Simulation summary

## Ti4Nb2In (C2/m)
DFT (r2SCAN) results
density: 6.41 g/cm³

## Ta2Re2S6TeSe (Cm)
r2SCAN+D3(BJ) results
ΔH_f: -0.8 eV atom⁻¹

## CuGa2AsSe2 (I-4m2), Se_As
hybrid DFT (HSE06) results
(0/1+) CTL above the VBM: 0.89 eV
donor ionization energy (0/1+): 0.00 eV

## Zr3Fe8Sn (R3m)
DFT (r2SCAN) results
zz component of the Sn electric-field-gradient tensor in its principal axis system: -1.60 ×10²¹ V/m²
(V_xx − V_yy)/V_zz at the Sn site: 0.00

## magnesium disulfate (MgS2O7) (P-1), C_O, Wyckoff site 2i, x = 0.22, y = 0.52, z = 0.86
DD-RSH-CAM results
(2−/1−) CTL above the VBM: 8.90 eV
(2−/1−) CTL below the CBM: 2.54 eV

## BaAg2SiSe4 (I222)
r2SCAN+rVV10 results
44 component of the elastic stiffness tensor in Voigt notation: 15.1 GPa
55 component of the elastic stiffness tensor in Voigt notation: 16.6 GPa
66 component of the elastic stiffness tensor in Voigt notation: 25.1 GPa

## HfRhBi (F-43m), at a temperature of 300 K
DFT (r2SCAN) results
κ_ph: 12 W/m·K
isotopically pure lattice thermal conductivity: 12 W/m·K
lattice thermal conductivity at a grain size of 100 nm: 7.0 W/m·K
phonon thermal diffusivity D_ph: 6.5 mm²/s
isochoric heat capacity per unit volume: 1.85 MJ/(m³ K)
heat-capacity-weighted anharmonic linewidth (% of frequency): 0.70

## Fe3Pd4Cu (P4/mmm), Vac_Fe^0, Fe-rich growth conditions
DFT (r2SCAN) results
E_form: 1.2 eV

## P21/c La2Si2O7(001)/P42/mnm RuO2(101) interface
r2SCAN+rVV10 results
remark: an idealized interface; this method failed its lab check
inverse interface capacitance 1/C_i (ions relaxed): 3.5 m²/F
interface contribution to EOT (relaxed ions): 1.2 angstrom

## B4AlSb3As2 (Imm2), under uniaxial strain of +2.25% in the [001] direction
DFT (r2SCAN) results
density of states within about 0.2 eV of the Fermi energy: 0.063 states/eV per atom
strain energy: 4.157 meV per atom
uniaxial stress σ (positive in tension): 3.293 GPa

## YCuSnSe2S (Cmcm), CB electrons
r2SCAN with spin–orbit coupling results
thermoelectric power at 600 K and a carrier density of 1e+18 cm⁻³: -690 uV/K
thermoelectric power at 600 K and a carrier density of 1e+19 cm⁻³: -492 uV/K
thermoelectric power at 600 K and a carrier density of 1e+20 cm⁻³: -298 uV/K
thermoelectric power at 600 K and a carrier density of 1e+21 cm⁻³: -123 uV/K

## InGaTe (P3m1)
r2SCAN+rVV10 results
spectral position of the reflectivity minimum: 530 nm
reflectance at the dip: 68 %

## Li8Ti12B32I (R-3m)
DFT (r2SCAN) results
density: 3.30 g/cm³
decomposition energy ΔE_d (compound minus competing phases): 3 meV per atom
cohesive energy per atom: 5.94 eV atom⁻¹
DOS at E_F: 0.13 per eV per atom

## C6H4O4N2·H2O (P-1)
r2SCAN+rVV10 results
atomic volume: 9 Å³/atom
experiment: volume = 10.20 Å³/atom (293 K, diffraction)

## CuWS4 (P2/c)
PBEsol+SOC results
density of states within about 0.4 eV of the Fermi energy: 0.494 states/eV per atom

## copper iron disulfide (CuFeS2) (I-4), under uniaxial strain of +4.5% in the [001] direction
optB88-vdW results
density of states within about 0.2 eV of the Fermi energy: 0.306 states/eV per atom
maximum local spin moment: 2.782 μ_B
experiment: unstrained CuFeS2 (I-42d): ordered moment = 3.85 μB (for Fe)

## LaIrSiN (P4/nmm)
MACE-MPA-0 (machine-learned potential) results
c44: 61.47 GPa
Hill-averaged Poisson ratio: 0.295
polycrystalline longitudinal sound velocity: 4.862 km/s
shear sound speed (polycrystalline): 2.622 km/s
θ_D from the mean sound velocity: 340.5 K

## uranium trisilicide (USi3) (Pm-3m), biaxially strained by +1% in the (001) plane
DFT (r2SCAN) results
lowest ω_opt(Γ) (< 0 if imaginary): 167.5 cm⁻¹

## Sc3Pd (Cmcm)
DFT (r2SCAN) results
magnetization M: 0.4 Bohr magnetons per atom

## bismuth metasilicate (Bi2SiO5) (Cmc21), (310) face
band alignment in G0W0 (on r2SCAN's bands) results
surface IP (G0W0): 7.86 eV
depth of the G0W0 conduction band minimum below the vacuum level at the most stable surface: 3.34 eV

## TiVN2 (P4/mmm)
DFT (r2SCAN) results
mean linear expansion coefficient α at 1000 K: 8.3 ppm/°C
mean linear expansion coefficient α at 1300 K: 8.4 ppm/°C

## SrGa2Se2Te2 (Cccm)
hybrid DFT (HSE06) results
calculated energy band gap: 1.9 eV

## Pb2UTeO8 (P21/c)
DFT (r2SCAN) results
Bader partial charge averaged over Pb sites: 1.47 e
Bader partial charge averaged over U sites: 3.05 e
Bader partial charge averaged over Te sites: 3.41 e
Bader partial charge averaged over O sites: -1.18 e

## Ca5PtGa2 (I4/mcm)
DFT (r2SCAN) results
N(E_F) with SOC: 0.69 per eV per atom